Computed values

Q: What does r²SCAN give for NiCu4Zn (space group No. 5)?
A: The theoretical density is 9.09 g/cm³, the decomposition energy (negative if stable) is 31 meV per atom, the atomisation energy per atom is 3.67 eV/atom and the N(EF) is 0.34 per eV per atom.

Task: estimate the HSE06 + SOC result for hole carriers in SnTaO3 (space group No. 5).
Answer: largest ratio of power factor to scattering time at 300 K 4.4 ×10¹⁰ W/(m K² s), largest ratio of power factor to scattering time at 600 K 7.7 ×10¹⁰ W/(m K² s) and largest ratio of power factor to scattering time at 900 K 14 ×10¹⁰ W/(m K² s)

Q: What does r2SCAN+rVV10 shifted to the HSE06 gap give for Na5CeSe4 (space group Immm)?
A: The refractive index extrapolated to infinite wavelength is 1.93, the electronic part of the relative permittivity (εel) is 3.73, the RI at 589 nm is 1.99, the optical anisotropy Δn in the long-wavelength limit is 0.044, the double refraction for 589 nm light is 0.051 and the Abbe value is 21.

Q: What does r2SCAN+rVV10 give for SiC (space group No. 187) (P = 4 GPa)?
A: The volume is 12.7 Å^3/atom.
Experimentally, SiC (R3m) at ambient pressure has a volume of 10.33 Å³/atom (diffraction).

Task: estimate the r2SCAN+U shifted to the HSE06 gap result for FrMnMo2O8 (space group C2/m).
Answer: refractive index extrapolated to infinite wavelength 1.83, electronic part of the relative permittivity (εel) 3.36, RI at 589 nm 1.87, optical anisotropy Δn in the long-wavelength limit 0.046, double refraction for 589 nm light 0.051 and Abbe value 27

Task: estimate the r2SCAN+rVV10 result for a (10-1)-oriented Sb3AsTe6 surface (space group No. 11) (Te termination above Sb, Te and Sb, from the bulk band edges).
Answer: surface ionization potential 4.61 eV

Task: estimate the r2SCAN+rVV10 result for HgBeTe2 (space group Cm) (remark: without LO-TO splitting).
Answer: highest Γ-point phonon frequency 454 cm-1

Task: estimate the r2SCAN+rVV10 result for Pm-3m Ni3Si(110) on Pnma SrCaSn(100) (remark: this method failed a lab check: work of separation).
Answer: work of separation 2.16 J/m2

Q: What does r²SCAN give for BeTe (space group No. 136)?
A: The static k value is 7.9.

Q: What does r2SCAN with HSE06 band edges give for a native Ti interstitial in monoclinic Bi4Ti3O12 (remark: further charges may be stable)?
A: The N_unpaired (q = +4) is 0.00, the N_unpaired (q = +3) is 1 and the N_unpaired (q = +2) is 0.00.

Task: estimate the PET-OMAD-S (machine-learned potential) result for MgPd2As (space group No. 225).
Answer: lowest zone-centre optic mode frequency (negative when imaginary) 79.22 cm-1

Task: estimate the r²SCAN result for MgNi2Ga2 (space group No. 127).
Answer: Ni 3d partial density of states at the Fermi level per eV per Ni atom 0.32, Ga 4s partial density of states at the Fermi level per eV per Ga atom 0.041 and Ga 4p partial density of states at the Fermi level per eV per Ga atom 0.23

Q: What does HSE give for Na2MnNpCl8 (space group No. 10)?
A: The maximum magnitude of the atomic-sphere moment μ(Mn) is 4.41 μ_B and the maximum magnitude of the atomic-sphere moment μ(Np) is 2.87 μ_B.

Task: estimate the GGA-PBEsol result for MnTa3B4 (space group No. 25).
Answer: volume 10.5 Å^3/atom

Task: estimate the r²SCAN result for a (100)-oriented BaMgZnGa2 surface (space group No. 119) (6.8 Å slab).
Answer: density of states N(E) averaged over approximately EF ± 0.2 eV 0.443 states/eV per atom

Task: estimate the r²SCAN result for orthorhombic WP.
Answer: unit-cell edge length a 5.738 angstrom, cell parameter along the b axis 3.270 angstrom, lattice parameter c 6.206 angstrom, theoretical density 12.26 g/cm³, average nearest-neighbor distance ⟨dNN⟩ 2.461 angstrom and shortest W–X distance (X in the first shell) 2.461 angstrom
In experiments on it, a = 5.722, b = 3.243, c = 6.211 Å (MnP-type orthorhombic, 300 K, Pnma setting, powder X-ray diffraction, on the paper's own axes) and the density is 12.06 g/cm³ (MnP type, direct density measurement).